Computed values

| Formula | Space group | System | Functional | n_BSE(589 nm) | observed |
|---|---|---|---|---|---|
| NaSrIrH6 | F-43m, #216 | - | HSE06+BSE | 2.120 | - |
| MgGaAlSeS2Te | P1, #1 | - | HSE06+BSE | 2.712 | - |
| CsRb2At3 | P-3m1, #164 | - | HSE06+BSE | 2.054 | - |
| AlN | Fm-3m | -0.75% uniaxial strain along [001] | HSE06+BSE | 2.361 | unstrained AlN (wurtzite, P63mc): refractive index = 2.15 (300 K, infrared) |
| GaAl2N3 | I-4m2 | -4.5% uniaxial strain along [001] | HSE06+BSE | 2.307 | GaAl2N3 (alloy, P63mc): refractive index = 2.211 (film, along c, prism coupling at 632.8 nm) |
| ScGaAl2N4 | Cmmm | +1% biaxial strain in the (100) plane | HSE06+BSE | 2.603 | - |